First-principles data

| Crystal | Symmetry | Case | Method | Remark | Result | observed |
|---|---|---|---|---|---|---|
| rhombohedral AcCsSeS | R3m, rhombohedral | - | r2SCAN+rVV10 | - | ab-plane effective electron mass 0.53 m_e; c-axis electron effective mass 0.76 m_e | - |
| monoclinic Al₂CaSiO₆ | P2₁/c, monoclinic | - | DFT-HSE06 | - | computed E_g^dir 6.77 eV | - |
| tetragonal RuPaAsH | P4/nmm, tetragonal | - | DFT-r2SCAN | - | Pa 6d orbital occupancy per atom 3.0; Pa 6d-band center vs. E_F (occupied states) -3.82 eV; Pa 5f orbital occupancy per atom 1.7; Pa 5f-band center vs. E_F (occupied states) -1.53 eV; Ru 4d orbital occupancy per atom 7.2; Ru 4d-band center vs. E_F (occupied states) -2.80 eV | - |
| monoclinic MgP₄ (magnesium tetraphosphide) | P2₁/c, monoclinic | at 7.5 GPa | DFT-r2SCAN | - | V/N 17.8 Å3/atom | MgP4 (P21/c) at ambient pressure: volume 19.46 Å³/atom (diffraction) |
| Cd4SeS3 | R3m | - | HSE06+SOC | - | Seebeck coefficient at zero doping and 900 K with 1/τ(E) ∝ DOS(E) -900 μV/K | - |
| ascharite (Mg₂B₂O₆H₂) | - | - | DFT-r2SCAN | - | shear elastic modulus 62.4 GPa; modulus of elasticity 157 GPa; ν 0.26; crystallographic density D_x 2.76 g/cc; bulk modulus 103 GPa; universal elastic anisotropy (A_U) 1.3 | density 2.6 g/cm³ (szaibelyite) |
| eta-manganese(II) nitride | I4/mmm, tetragonal | - | DFT-r2SCAN | - | net magnetic moment μ 0.00 μB/atom | - |
| rhombohedral VMgLiO₄ | R3̄, rhombohedral | - | r2SCAN+U | - | E_form -2.64 eV atom⁻¹ | - |
| Fm-3m CoSi2(111) on P-4m2 AlInP2(112) [zincblende (110)] | - | - | r2SCAN+rVV10 with HSE06 band edges | this method failed a lab check: a barrier's change between two metals on one substrate | n-type Schottky barrier height 0.71 eV; p-type Schottky barrier height 1.48 eV | - |
| a-Hf₁₈.₉Al₁₃.₉Ti₂.₉O₆₄.₃ | - | - | DFT-r2SCAN | a learned potential made the glass | ε_s 16.313 | - |
| tetragonal GaAgSiSe₄ | I4̄, tetragonal | Si_Ga, in the growth that favours it most | r2SCAN+rVV10 with HSE06 band edges | further charges may be stable | formation energy for E_F in the middle of the band gap 0.73 eV | - |
| rhombohedral Sn₂Au₂Mg₂La | R3̄m, rhombohedral | - | DFT-r2SCAN | - | shear elastic modulus 27.3 GPa; modulus of elasticity 72.9 GPa; ν 0.34; crystallographic density D_x 8.50 g/cc; bulk modulus 71.6 GPa; universal elastic anisotropy (A_U) 8.8 | - |
| amorphous germanium-arsenic-sulfur (37 at.% Ge, 30 at.% As and 33 at.% S) | - | - | r2SCAN+rVV10 | a learned potential made the glass | mass density ρ_m 4.12 g/cc | - |
| V3S5 | P-1 | - | DFT-r2SCAN | - | E_form -1.15 eV atom⁻¹ | - |
| Pt4Si | I4/m | - | DFT-r2SCAN | - | lowest optical phonon frequency at Γ (imaginary shown as negative) -171.0 cm⁻¹ | - |
| AlTiTaN4 | P4122 | - | DFT-r2SCAN | - | crystallographic density D_x 6.79 g/cc; decomposition energy (negative if stable) 187 meV per atom; cohesive energy of the solid 6.39 eV atom⁻¹ | - |
| rhombohedral ordered Sc₀.₂Ga₀.₄Al₀.₄N | R3m, rhombohedral | - | DFT-r2SCAN | - | lowest optical phonon frequency at Γ (imaginary shown as negative) 65.35 cm⁻¹ | - |
| a-Al₂₆Sr₈.₉Hf₂.₈Si₂.₈O₅₉.₃ | - | - | r2SCAN+rVV10 | a learned potential made the glass | electronic dielectric constant 2.85; ε(0) 9.98 | - |
| epsilon-Al₈Fe₅ | - | Al 2p core level, reference: aluminium, in space group 225 | DFT-r2SCAN | - | E_B referred to the Fermi level 72.44 eV; core-level shift -0.26 eV; initial-state contribution to the core-level shift -0.53 eV; final-state screening contribution to the chemical shift 0.27 eV | - |
| trigonal SnTlKBr₆ | P3̄1c, trigonal | - | r2SCAN+rVV10 | - | DOS-weighted average of E − E_VBM over occupied Sn 5s states -7.65 eV; Sn 5p orbital occupancy per atom 1.9; Br 4p orbital occupancy per atom 5.4; DOS-weighted average of E − E_VBM over occupied Br 4p states -1.57 eV | - |
| antiperovskite Sc3InN | Pm-3m | - | DFT-r2SCAN | - | DOS at the Fermi level 0.47 per eV per atom | - |
| tetragonal ordered Al₂Sn₀.₅Si₀.₅Te | I4̄, tetragonal | - | PET-OMat-S (machine-learned potential) | without LO-TO splitting | highest-frequency Γ mode without LO–TO splitting 416 cm⁻¹ | - |
| monolayer MgBr₂ stacked on monolayer Mo₀.₇₅W₀.₂₅Se₂ | - | - | r2SCAN+rVV10 with HSE06 band edges | this method failed a lab check: barrier for holes | barrier height for holes going from Mo₀.₇₅W₀.₂₅Se₂ to MgBr₂ 2.54 eV | - |
| trigonal Hf₃SSe₅ | P3m1, trigonal | - | HSE06+D3(BJ) | - | computed E_g^dir 2.064 eV | - |